Computed values

With vdW-DF, we obtain for a neutral molybdenum-on-selenium antisite defect (Mo_Se) (next to 3 Mo) in Mo2WS4Se2 (P3m1, #156) (36 atoms per supercell) a net spin moment of the cell of 1.988 μB and a largest spin moment on one atom of 1.874 μB.
Calculations on Ca4SO3 (Pm-3m, #221) with PBEsol yield a bulk modulus of 90 GPa.
With rSCAN, we obtain for molybdenum diphosphide (P6/mmm, #191) a density of states within about 0.2 eV of the Fermi level of 0.565 states/eV per atom and a mean Fermi velocity of 5.832 10⁵ m/s.
Calculations on rock-salt lanthanum phosphide with PBE+rVV10L yield a volume of 27.4 Å³/atom. As measured, it has a volume of 27.34 Å³/atom (diffraction).
Calculations on Al2ScN3 (P3m1, #156) (+3% [0001] uniaxial strain, lateral dimensions fixed) with PBE (remark: doubtful) yield a hole mass (harmonic mean over directions) of 1.012 m_e.
With HSE06@PBE, we obtain for Nb2LiNaO6 (R3, #146) a calculated widest gap near the Fermi level of 6.018 eV and a calculated gap between filled and empty levels of 6.018 eV.
Calculations on LaAl2As2 (P-3m1) with PBEsol yield a lowest optical phonon at the zone centre (negative if imaginary) of 101.9 cm⁻¹.
Calculations on GaInBeF4 (Pnma, #62) with r2SCAN yield a calculated Kane energy of the transition across the least direct gap of 0.06 eV.
With r2SCAN+rVV10, we obtain for InSnCl3 (R3c) a formation energy of -1.11 eV/atom.
Calculations on zinc azide (I-42d, #122) with r2SCAN, of the electrons alone, at long wavelengths yield a refractive index of 1.554 and a birefringence of 0.449.
With r2SCAN, we obtain for IrCu3Sr4O12 (Im-3m, #229) a volume of 11.7 Å³/atom.
With PBEsol, harmonic, we obtain for sodium azide (I4/mcm, #140) (element: Na) a lowest optical phonon at Γ (negative if imaginary) by PBEsol of 75 cm⁻¹, a highest phonon at Γ without the LO shift by PBEsol of 2135 cm⁻¹, a lowest phonon among the waves that double the cell (negative if imaginary) by PBEsol of 9 cm⁻¹, a most imaginary phonon (negative, or 0 if there is none) by PBEsol of 0 cm⁻¹, a top of the phonon spectrum by PBEsol of 2188 cm⁻¹ and a mean phonon frequency by PBEsol of 497 cm⁻¹.